| Formula | Space group | Method | Bulk modulus [GPa] | expt. |
|---|---|---|---|---|
| Cs2CaSe2 | Ibam | PET-OMAD-S (machine-learned potential) | 17 | - |
| La3YTi4O14 | R-3m | r2SCAN | 192 | - |
| L21 Ru2MnGa | - | r2SCAN | 226 | - |
| K2TaBiO6 | Fm-3m | PBEsol | 152 | - |
| FeNi3Ga2 | P-3m1 | r2SCAN | 182 | - |
| ZnTi6N4 | Cmcm | r2SCAN | 215 | - |
| MnFe4Ga | P3m1 | r2SCAN | 134 | - |
| zinc-blende GaP | F-43m | r2SCAN+rVV10 | 90 | bulk modulus = 88.2 GPa (300 K, from measured elastic constants) |
| SrPt3Ag2 | P6/mmm | PBEsol | 139 | - |
| rock salt dysprosium monosulfide | - | r2SCAN | 106 | - |
| TaPt | Pmma | PBEsol | 271 | - |
| tetragonal beta-bismuth(III) oxide | - | r2SCAN | 35 | bulk modulus = 38 GPa (powder, synchrotron X-ray diffraction in a diamond anvil cell) |
| Ba4PbZn2Ge3O14 | P21 | r2SCAN | 76 | - |
| Rb2ZnCdAs2 | P-4m2 | PET-OMat-S (machine-learned potential) | 20 | - |
| BaGe6N8 | Imm2 | r2SCAN | 131 | - |
| HgAsP3 | P3m1 | r2SCAN+rVV10 | 32 | - |
| SrTiPt | P4/nmm | PBEsol | 56 | - |
| Sc3Rh4Al | R-3m | r2SCAN | 163 | - |
| Mg7Ti | Fm-3m | r2SCAN | 44 | - |
| Ti4GaAs | P4/mcc | r2SCAN | 134 | - |
| Ti2Mn3Si | P63/mmc | r2SCAN | 107 | - |
| RbGd2CuSe4 | Cmcm | r2SCAN+rVV10 | 50 | - |
| Zr4MoGe3 | I4/mcm | PBEsol | 152 | - |
| Lu2Pd2In | P4/mbm | r2SCAN | 101 | - |